compound  symmetry  observed  theory  remark  E_f [eV atom⁻¹]
cobalt triantimonide  Im-3  formation enthalpy -66 kJ/mol (298 K, thermochemical tables)  r2SCAN  -  -0.1
Y4Au5Zn3  Pm  -  r2SCAN  -  -0.8
intermetallic La2Zn5Al  Amm2  -  r2SCAN  -  -0.4
YBi2S4Cl  C2/m  -  r2SCAN+rVV10  -  -1.2
Rb2MoO2S2  C2/c  -  HSE06  -  -1.6
WTeO6  Cmmm  -  SCAN  doubtful: it includes the strain energy of another functional's geometry  -1.6
WRe4C3  P-6m2  -  r2SCAN  -  -0.1
intermetallic AgInSn  R-3m  -  r2SCAN  -  0.1